We ran PW91 on MgZnO$_2$ (R$\bar{3}$m) (ε$_{biax}$ = +4.5% in the (0001) plane) and found that its computed energy gap is 2.2 eV. When Mg0.5Zn0.5O (alloy) is measured, the band gap is 4.5 eV (film, metastable solid solution).
We ran MEAM (force field) on 6H-SiC (P63mc) (+0.8% biaxial strain in the (11-20) plane) and found that its strain energy is 1.971 meV/atom and its ⟨σ$_∥$⟩ (tension positive) is 3.775 GPa.
We ran r²SCAN+rVV10 on Cs$_4$KBr$_5$ (R$\bar{3}$m) and found that its formation energy is -2.0 eV per atom.
We ran DFT-r2SCAN on CaYCdTl (F$\bar{4}$3m) and found that its formation energy is -0.5 eV per atom.
When YGaN$_2$ (P3m1) is calculated with DFT (LDA) (remark: doubtful), the static dielectric constant ε$_0$ is 14.
When Ni on the Co site in WCoSi$_4$ (P4/mmm) (1 out of 4) is calculated with DFT-PBEsol, the substitution energy is 0.5 eV.
We ran DFT-r2SCAN on Al (Im$\bar{3}$m) and found that its formation energy is 0.1 eV per atom.
When TaMo (Cmmm) (fixed WMo cell) is calculated with DFT (LDA), the computed energy gap is 0.0 eV.
When Ba$_2$AmZrO$_6$ (P4/mmm) is calculated with DFT-r2SCAN, the maximum local magnetic moment is 4.48 Bohr magnetons and the net magnetization is 0.00 T.
We ran r²SCAN, from the optical spectrum on SrSbSeIF (P4/nmm) and found that its intraband plasma frequency is 5.39 eV.
We ran DFT-r2SCAN on omega-phase Ti (at 4 GPa) and found that its lowest q = 0 optical phonon frequency ν$_{opt}$ (minus sign if imaginary) is 157.1 cm-1, its ab-plane electron-phonon resistivity at room temperature is 53.61 micro-ohm cm, its phonon-limited resistivity along the c axis at room temperature is 51.55 micro-ohm cm, its electron-phonon coupling strength λ is 0.423 and its electronic mean free path at room temperature is 3.556 nm. In the lab, Ti (P63/mmc) at ambient pressure shows a resistivity of 45.35 μΩ cm (single crystal, in the basal plane, 273 K). In the lab, Ti (hcp, P63/mmc) at ambient pressure shows an electron–phonon coupling constant of 0.38. In the lab, Ti (hexagonal, P63/mmc) at ambient pressure shows a resistivity of 48 μΩ cm (single crystal, along c, 298 K).
We ran PBEsol+DMFT at 600 K, paramagnetic on K$_3$PdO$_3$ (P$\bar{1}$) (double counting: following, kelvin: 600) and found that its DMFT band gap in the paramagnetic phase is 0.0 eV, its maximum single-axis long-lived local moment of the paramagnetic phase from DMFT is 0.7 Bohr magnetons and its largest equal-time local moment ⟨m_z²⟩^(1/2) from dynamical mean-field theory (DMFT) is 1.21 Bohr magnetons.
We ran r²SCAN+rVV10 on Bi4MnSe7 (C2/m) and found that its formation energy is -0.5 eV per atom.
When Ta-doped MoS$_2$ (10^20.67 cm⁻³) grown at 1100 °C with an anion share of 0.85 is calculated with VASP (PBEsol) (remark: an upper limit), the decimal logarithm of the compensation charge density in cm⁻³ is 12.
When Au$_2$BiSn (P$\bar{6}$m2) is calculated with DFT-PBE, the lowest q = 0 optical phonon frequency ν$_{opt}$ (minus sign if imaginary) is 53.83 cm-1.
We ran MACE-MPA-0 (machine-learned potential) on rhombohedral Sb (R-3m) (remark: doubtful: it relaxed to a cell whose proportions differ from the given one's by over 8%) and found that its mean atomic volume is 32 A^3/atom. When Sb (R-3m) is measured, the volume is 30.14 Å³/atom (diffraction).
We ran DFT-PBEsol on CsO$_3$Cl (R3m) and found that its lowest q = 0 optical phonon frequency ν$_{opt}$ (minus sign if imaginary) is 69.00 cm-1.
We ran DFT-HSE06 on Li$_4$WO$_5$ (I4) and found that its computed energy gap is 4.8 eV. As measured, Li4WO5 (P-1) has a band gap of 4.12 eV (powder, UV-Vis diffuse reflectance).
When a sheet of graphite (C) (P63/mmc) (3 layers) is calculated with LAK (remark: doubtful), the work function φ is 4.3 eV. In experiments on C (graphene, P63/mmc), the work function is 4.39 eV (monolayer, threshold X-PEEM).
When Mo$_2$ZrCN$_2$ (P3m1) (fixed Hf$_2$ZrCN$_2$ cell) is calculated with DFT-r2SCAN, the mean nearest-neighbour distance is 2.225 Å and the mean Mo-site bond distance (CN = 6) is 2.278 Å.
We ran DFT-r2SCAN on Ti2NbAs3 (P63/mmc) and found that its formation energy is -0.9 eV per atom.
We ran DFT-PBEsol on Hg2SSe (Cm) and found that its mean atomic volume is 27 A^3/atom.
We ran self-consistent phonons (a learned potential corrected by r²SCAN+rVV10, on DFT's structure as the potential relaxed it when warm) on Pb4HgTe5 (R-3m) (temperature: 600) and found that its lowest static phonon frequency in the supercell at 600 K (SCPH, r2SCAN-corrected potential) is -20 cm-1, its static frequency of the softest cell-doubling mode at 600 K (SCPH, r2SCAN-corrected potential) is -20 cm-1, its static frequency of the lowest Γ-point optical phonon at 600 K from SCPH with an r2SCAN-corrected potential is 14 cm-1, its SCPH anharmonicity parameter σ at T = 600 K with an interatomic potential corrected to the r2SCAN+rVV10 level is 0.54 and its SCPH volume V at T = 600 K with an interatomic potential corrected to the r2SCAN level is 34.01 A^3/atom.
When Mg$_2$Zn$_3$Si$_4$As$_9$ (C2) is calculated with DFT-PBEsol, the full-QHA α$_V$/3 at room temperature (PBEsol) is 5.9 ppm/K and the PBEsol thermal expansion mode cancellation ratio −α$_{neg}$/α$_{pos}$ at room temperature is 26 %.